r2SCAN meta-GGA predicts that Sn2GeSi (I-42d) has a mean atomic volume of 28 Å3/atom.

r2SCAN meta-GGA predicts that triclinic La8IrAu2C (P-1) has a mean atomic volume of 31 Å3/atom.

r2SCAN meta-GGA gives LaNi2B (P6222) a mean atomic volume of 14 Å3/atom.

In the lab, unstrained SiO2 (C2221) shows a volume of 15.08 Å³/atom (diffraction). HSE06 hybrid DFT gives orthorhombic tridymite (SiO2) (C2221) (+0.5% biaxial strain in the (001) plane) a mean atomic volume of 16 Å3/atom.

r2SCAN meta-GGA predicts that GeSi2O6 (C2) has a mean atomic volume of 13 Å3/atom.

r2SCAN meta-GGA predicts that UIrGe2 (Immm) has a mean atomic volume of 19 Å3/atom.

SOGGA11 gives orthorhombic K4Be4AsP3 (Imm2) a mean atomic volume of 23 Å3/atom.

r2SCAN meta-GGA predicts that trigonal CsLaCu2P2 (P-3m1) has a mean atomic volume of 23 Å3/atom.

r2SCAN meta-GGA gives orthorhombic Y2ThSiON4 (Fmm2) a mean atomic volume of 13 Å3/atom.

As measured, K2Te2 (P-62m) has a volume of 43.66 Å³/atom (diffraction). r2SCAN+rVV10 predicts that K2Te2 (P-62m) has a mean atomic volume of 42 Å3/atom.

r2SCAN+U predicts that monoclinic AgFeMo2O8 (C2/c) has a mean atomic volume of 15 Å3/atom.

r2SCAN meta-GGA predicts that BaSr2Zn3 (P4/mmm) has a mean atomic volume of 31 Å3/atom.